Simulation summary

Task: estimate the r²SCAN+rVV10 result for Ba2SiS in Cmcm.
Answer: energy above hull 46 meV/atom, cohesive energy 4.54 eV/atom, states at Fermi level 0.21 per eV per atom, unenhanced Sommerfeld coefficient 2.04 mJ/(mol K²) and density 4.27 g/cm³

Task: estimate the r2SCAN result for tetragonal Al2InZr in I-4m2.
Answer: energy above hull 61 meV/atom, cohesive energy 4.22 eV/atom, states at Fermi level 0.30 per eV per atom, unenhanced Sommerfeld coefficient 2.84 mJ/(mol K²) and density 5.69 g/cm³

Q: What does r²SCAN+rVV10 give for hexagonal ScRb6Se4 in P63mc?
A: The energy above hull is 0.0 meV/atom, the cohesive energy is 3.22 eV/atom, the states at Fermi level is 0.14 per eV per atom, the unenhanced Sommerfeld coefficient is 3.7 mJ/(mol K²) and the density is 3.44 g/cm³.

Q: What does r2SCAN give for AgAuAl in P-6m2?
A: The energy above hull is 110 meV/atom, the cohesive energy is 3.46 eV/atom, the states at Fermi level is 0.30 per eV per atom, the unenhanced Sommerfeld coefficient is 2.10 mJ/(mol K²), the density is 10.91 g/cm³ and the formation energy with spin-orbit coupling is -0.178 eV/atom.

Q: What does r2SCAN give for monoclinic Ga4Zn7La3 in C2/m?
A: The energy above hull is 69 meV/atom, the cohesive energy is 2.87 eV/atom, the states at Fermi level is 0.27 per eV per atom, the unenhanced Sommerfeld coefficient is 8.8 mJ/(mol K²) and the density is 6.97 g/cm³.

Q: What does r2SCAN give for orthorhombic Hf3B4 in Immm?
A: The energy above hull is 9 meV/atom, the cohesive energy is 7.17 eV/atom, the states at Fermi level is 0.24 per eV per atom, the unenhanced Sommerfeld coefficient is 3.99 mJ/(mol K²), the density is 11.84 g/cm³ and the formation energy with spin-orbit coupling is -0.910 eV/atom.

Task: estimate the r2SCAN result for orthorhombic CuY2RbS4 in Cmcm.
Answer: vibrational entropy (50 K) 27.2 J/(mol K), vibrational entropy (100 K) 88.0 J/(mol K), vibrational entropy (200 K) 190.4 J/(mol K), vibrational entropy (298 K) 262.4 J/(mol K), vibrational entropy (600 K) 396.0 J/(mol K) and vibrational entropy (1000 K) 496.8 J/(mol K)

Task: estimate the r2SCAN result for trigonal ZrHfO in P3m1.
Answer: energy above hull 72 meV/atom, cohesive energy 6.85 eV/atom, states at Fermi level 0.24 per eV per atom, unenhanced Sommerfeld coefficient 1.71 mJ/(mol K²), density 10.08 g/cm³ and formation energy with spin-orbit coupling -1.884 eV/atom

Q: What does r²SCAN+rVV10 give for monoclinic Y5SbS5 in C2/m?
A: The energy above hull is 83 meV/atom, the cohesive energy is 5.77 eV/atom, the states at Fermi level is 0.28 per eV per atom, the unenhanced Sommerfeld coefficient is 7.3 mJ/(mol K²), the density is 4.47 g/cm³ and the formation energy with spin-orbit coupling is -2.139 eV/atom.

Q: What does PBEsol+DMFT give for tetragonal AuTiZr2 in P4/mmm?
A: The electronic heat capacity coefficient γ is 9.792 mJ/(mol K²).

Q: What does PBEsol+DMFT give for rhombohedral Ni2PtTe3Se3 in R3?
A: The electronic heat capacity coefficient γ is 9.603 mJ/(mol K²).

Q: What does r2SCAN give for tetragonal Sn2Zn2Ba in P4/nmm?
A: The volume at 300 K is 26.03 Å³/atom, the density at 300 K is 6.45 g/cm³, the static bulk modulus is 50 GPa, the bulk modulus at 0 K is 50 GPa, the bulk modulus at 300 K is 47 GPa and the heat capacity at constant pressure at 300 K is 126.5 J/(mol K).
In experiments on Sn2Zn2Ba (P4/nmm), the volume is 24.92 Å³/atom (diffraction) and the density is 6.63 g/cm³ (CaBe2Ge2 type, measured density).

Q: What does r2SCAN give for monoclinic Al7Mg5O16 in P2/m?
A: The energy above hull is 56 meV/atom, the cohesive energy is 5.94 eV/atom, the states at Fermi level is 0.22 per eV per atom, the unenhanced Sommerfeld coefficient is 14.8 mJ/(mol K²) and the density is 3.49 g/cm³.

Q: What does r2SCAN give for monoclinic AlNi2P in P21/c?
A: The energy above hull is 48 meV/atom, the cohesive energy is 4.63 eV/atom, the states at Fermi level is 0.28 per eV per atom, the unenhanced Sommerfeld coefficient is 2.68 mJ/(mol K²) and the density is 5.97 g/cm³.

Q: What does r2SCAN give for orthorhombic IrScGe in Pnma?
A: The energy above hull is 0.0 meV/atom, the cohesive energy is 6.05 eV/atom, the states at Fermi level is 0.24 per eV per atom, the unenhanced Sommerfeld coefficient is 1.74 mJ/(mol K²), the density is 10.3 g/cm³ and the formation energy with spin-orbit coupling is -1.027 eV/atom.

Q: What does r2SCAN give for rhombohedral PtSrSi2 in R-3m?
A: The energy above hull is 58 meV/atom, the cohesive energy is 4.99 eV/atom, the states at Fermi level is 0.27 per eV per atom, the unenhanced Sommerfeld coefficient is 2.52 mJ/(mol K²), the density is 6.80 g/cm³ and the formation energy with spin-orbit coupling is -0.778 eV/atom.